Simulation summary

With r²SCAN+rVV10, we obtain for Li2Ba2ThS5 (C2/m) a bulk modulus of 45 GPa.

Calculations on CdSiP2 (I-42d) with r²SCAN+D3 yield a bulk modulus of 86 GPa. As measured, it has a bulk modulus of 97 GPa (chalcopyrite).

Calculations on ScRhIr2 (P4/mmm) with SevenNet-0 (machine-learned potential) yield a bulk modulus of 198 GPa.

With r2SCAN, we obtain for PdPt4Cu4 (I4/mmm) a bulk modulus of 211 GPa.

With r2SCAN, we obtain for La2CoCu2 (C2/m) a bulk modulus of 56 GPa.

Calculations on Au4Ga2Bi3 (C2/m) with r2SCAN yield a bulk modulus of 69 GPa.

With vdW-DF3-opt1, we obtain for BaPbI (R-3m) a bulk modulus of 19 GPa.

Calculations on Ba2IrPtGe (P4/nmm) with r2SCAN yield a bulk modulus of 52 GPa.

With r2SCAN, we obtain for CrRh6Pt (P4/mmm) a bulk modulus of 250 GPa.

With r2SCAN, we obtain for Rh4GeSb3 (Pm) a bulk modulus of 153 GPa.

With r2SCAN, we obtain for Lu2S3 (R-3c) a bulk modulus of 82 GPa.

With PET-OMat-S (machine-learned potential), we obtain for VMnGaC (P-6m2) a bulk modulus of 155 GPa.

Calculations on Zr6PtSn (Pm-3) with r2SCAN yield a bulk modulus of 118 GPa.

With PBEsol, we obtain for La2Cu2GeSn (P-6m2) a bulk modulus of 79 GPa.

With r2SCAN, we obtain for BaW2O4(PO4)2 (P2_1/c) a bulk modulus of 67 GPa.

With r²SCAN+rVV10, we obtain for CsSnSbTe3 (P2_1/m) a bulk modulus of 20 GPa.

With r2SCAN, we obtain for La2Pb5Sn3 (P4/mmm) a bulk modulus of 50 GPa.

With r2SCAN, we obtain for Ca2PtCu (P2_1/m) a bulk modulus of 54 GPa.

Calculations on Ni7SbP2 (I4/mmm) with r2SCAN yield a bulk modulus of 195 GPa.

Calculations on Bi2AsSe3 (P-3m1) with r²SCAN+D4 yield a bulk modulus of 35 GPa.

With r2SCAN, we obtain for La2MnPt3Ge4 (P-4m2) a bulk modulus of 122 GPa.

Calculations on Zr2Sb2O7 (P42/ncm) with r2SCAN yield a bulk modulus of 162 GPa.

Calculations on Sr2CoGaN (P4/mmm) with r2SCAN yield a bulk modulus of 59 GPa.

With SevenNet-0 (machine-learned potential), we obtain for Pt7Ni2 (P-31m) a bulk modulus of 214 GPa.

With r2SCAN, we obtain for Ti3ZnB4 (Pmmm) a bulk modulus of 201 GPa.

With r²SCAN+rVV10, we obtain for InZr2S4 (Cm) a bulk modulus of 37 GPa.

Calculations on ramsdellite titanium dioxide with r2SCAN yield a bulk modulus of 89 GPa. Experimentally, it has a bulk modulus of 309 GPa (quasi-hydrostatic compression in a laser-heated diamond anvil cell).

Calculations on Pd4Cu3 (R3) with SevenNet-0 (machine-learned potential) yield a bulk modulus of 157 GPa.

Calculations on Ta2VRu5B2 (P4/mbm) with r2SCAN yield a bulk modulus of 305 GPa.

Calculations on Y3TiRu4 (P4/mmm) with PET-OMat-S (machine-learned potential) yield a bulk modulus of 125 GPa.

With PBEsol, we obtain for GaB4As3PSb (P1) a bulk modulus of 119 GPa.

With r²SCAN+rVV10, we obtain for ordered MoTe0.5Se1.5 (P3m1) a bulk modulus of 48 GPa.